Calculated properties

Formula & Symmetry & System & Method & Remark & Computed band gap E$_{g}$ in the photovoltaic cell [eV] & measured \\
\hline
RuSi$_{4}$P$_{4}$ & P1, triclinic & light: lamp, lifetime: 1, gap: HSE06, bands: semilocal, shift: -0.32 & HSE06, with r2SCAN's spin-orbit correction and a shift set by hand & with an input set by hand & 1.89 & optical gap 1.9 eV (at an unstated temperature, by diffuse reflectance) \\
B & Pnnm & - & HSE06, without spin-orbit coupling & - & 2.21 & band gap 2.1 eV (near-infrared and optical absorption edge) \\